First-principles data

- Ca₂TeS [P4/mmm]: PET-OMAD-S (machine-learned potential) bulk modulus 47 GPa
- vanadium(IV) telluride, 2D sheet, two layers, turned 180°, Te over a hollow: LDA work function 5.29 eV
- tricarbon tetranitride [P4̄3m]: r2SCAN computed lowest direct bandgap 2.97 eV
- AlCa₃N₃ [C2/m]: HSE06 computed lowest direct bandgap 3.10 eV
- PdAs2O6 [P-31m]: r2SCAN+rVV10 atomic volume 10.5 Å³ per atom
- iron monoantimonide [P6₃/mmc]: LAK (remark: not the ground state) net spin moment 1.40 Bohr magnetons per atom
- Ir₂ThGe₂ [I4/mmm]: r2SCAN net spin moment 0.00 Bohr magnetons per atom
- zinc-blende cadmium monosulfide [F4̄3m]: PBEsol computed band-gap energy 0.97 eV; vs experimental value: band gap = 2.42 eV (sphalerite, 298 K)
- Bi₃Ba [Pm3̄m]: r2SCAN+rVV10 density ρ 9.52 g/cm3, energy relative to competing phases 47 meV/atom, cohesive energy (E_coh) 3.03 eV atom⁻¹, N(E_F) 0.51 per eV per atom
- HgAgK₂Cl₆ [P2₁/c]: r2SCAN+rVV10 atomic volume 26.6 Å³ per atom
- Ca₃Li [Pm3̄m]: PBEsol density of electronic states g(E) within roughly 0.4 eV on either side of the Fermi level 1.032 states/eV per atom, highest Γ-point phonon frequency of the simulation cell 212.0 cm-1
- TaHfN₂ [P6₃/mmc]: r2SCAN net spin moment 0.00 Bohr magnetons per atom
- ZnBe2N2 [Amm2]: HSE06 formation energy from the elements -0.72 eV atom⁻¹
- NdMg3 [Fm-3m]: r2SCAN formation energy from the elements -0.15 eV atom⁻¹
- w-aluminium nitride, +1% biaxial strain in the (0001) plane: LAK m_h* (harmonic average over directions) 0.698 m₀, E(ε) − E(0) 2.962 meV/atom, average in-plane stress (tensile positive) 4.822 GPa
- SrMg2As2 [P-3m1]: PBEsol minimum optical phonon frequency ω_min at the Γ point (imaginary modes negative) 106.3 cm-1, lattice thermal conductivity at 300 K, averaged over x, y and z 7.210 W/m-K, phonon thermal conductivity κ_ph in the plane normal to c at 300 K 7.345 W/m-K, lattice thermal conductivity in the c direction at 300 K 6.940 W/m-K, Tr(κ_L)/3 at 300 K with zero isotopic mass variance 7.292 W/m-K
- CoNiF₆ [R3̄]: r2SCAN+U density ρ 4.39 g/cm3
- Cd₃Se₃O₁₀ [P2₁]: r2SCAN with independent particles and HSE06's gap, where absorption reaches 1 per μm (remark: by direct transitions alone, 0.16 eV above the indirect gap) photon energy at which the absorption coefficient reaches 1 μm⁻¹ 5.13 eV
- CoCu₂O₄ [P1̄]: r2SCANh computed band-gap energy 0.59 eV
- wurtzite ZnS [P63mc], +0.8% uniaxial strain along [0001]: LDA E(ε) − E(0) 0.445 meV/atom, σ_uniaxial (tensile > 0) 0.963 GPa
- Cu₂PbSiS₄ [Ama2]: HSE06 computed band-gap energy 2.19 eV; vs experimental value: Cu2PbSiS4 (α, trigonal): band gap = 1.69 eV
- CuPaGe [P6₃/mmc]: PBEsol atomic volume 18.4 Å³ per atom
- B₄C₃ [R3̄m]: PBEsol computed band-gap energy 0.91 eV
- Na2O [Fm-3m], at 7.5 GPa: rev-vdW-DF2 atomic volume 12.6 Å³ per atom; vs experimental value: Na2O (Fm-3m) at ambient pressure: volume = 14.25 Å³/atom (diffraction)